Computed values

Task: estimate the r²SCAN+U result for NaTiP2O7 (space group P21/c).
Answer: absolute value of the nuclear quadrupole coupling constant of titanium 36.2 MHz and frequency of the uppermost Ti NQR line 7.75 MHz

Task: estimate the DFT-HSE06 result for Si on Mg's site in MgHgSi2P4 (space group I-4).
Answer: E(2+/+) - E_VBM 1.40 eV, E_CBM - E(2+/+) 0.80 eV, E(+/0) - E_VBM 1.67 eV and E_CBM - E(+/0) 0.52 eV

Q: What does DFT-PBEsol give for Be2SnGeP4 (space group I-4)?
A: The elastic modulus C33 is 140.6 GPa, the elastic modulus C44 is 69.63 GPa, the isotropic Poisson ratio (VRH) is 0.221, the longitudinal sound speed in the polycrystalline material is 6.511 km/s, the transverse wave speed cT in a polycrystalline solid is 3.899 km/s and the elastic Debye temperature θD is 486.6 K.

Q: What does r²SCAN+rVV10 shifted to the HSE06 gap give for Sr2Ca2Bi2O (space group I4/mmm)?
A: The long-wavelength index of refraction is 2.87, the electronic dielectric constant is 8.21, the index of refraction at 589 nm is 3.40, the birefringence in the long-wavelength limit is 0.104, the Δn(589 nm) is 0.091 and the direct absorption onset at α = 1 μm⁻¹ is 1.47 eV.

In the lab, UCu2Si2 (I4/mmm) shows an ordered moment of 2 μB (for U, neutron powder diffraction).
Q: What does DFT-r2SCAN give for UCu2Si2 (space group I4/mmm)?
A: The D(E) averaged from about 0.4 eV below to about 0.4 eV above EF is 0.564 states/eV per atom and the largest single-site spin moment (m_max) is 2.433 Bohr magnetons.

Q: What does r²SCAN+rVV10 give for orthorhombic AlInN2(010) [wurtzite (10-10)] covered by cubic Laves phase LuIr2(100)?
A: The minimum distance across the interface d_min is 2.09 angstrom and the interfacial dipole is -1.10 eV.

Task: estimate the PBEsol+SOC result for tricopper silicide (space group Pm-3m) (fixed Cu3Ge cell).
Answer: calculated band gap 0.00 eV

Q: What does DFT-r2SCAN give for Sc5TeSe5 (space group C2/m)?
A: The ρλ along the worst axis is 27.1 ×10⁻¹⁶ Ω m².

Q: What does DFT-r2SCAN give for InAlO3 (space group R3c)?
A: The electron band mass is 0.31 m_0.

Q: What does DFT-r2SCAN give for AgAsO4 (space group C2/c)?
A: The electronic dielectric constant is 4.84, the ionic dielectric constant is 2.47, the index of refraction is 2.20, the n_max − n_min is 0.333, the below-gap reflectance is 0.140 and the electronic dipole polarizability is 12.0 Å³ per formula unit.

Measurements on YVO4 (I41/amd) find a band gap of 3.8 eV.
Task: estimate the CAM-B3LYP result for YVO4 (space group I41/amd) (on the r2SCAN structure).
Answer: calculated band gap 7.63 eV

Task: estimate the r²SCAN+rVV10 result for Ge–Sb–Te–Se glass (25 at.% Ge, 9 at.% Sb, 5 at.% Te and 61 at.% Se) (remark: a learned potential made the glass).
Answer: density d 4.52 g/cm3